Computed values

[r2SCAN] Fe2NaO4 [P-1]: V/N = 11.8 A^3/atom
[LDA] AuSb2 [Pa-3]: V/N = 24.8 A^3/atom [observed: volume = 24.60 Å³/atom (diffraction)]
[r2SCAN] WBa3B2O9 [Cm]: V/N = 14.3 A^3/atom
[PET-OMAD-S (machine-learned potential)] Au3Li [Pm-3m]: V/N = 15.8 A^3/atom [observed: volume = 15.68 Å³/atom (diffraction)]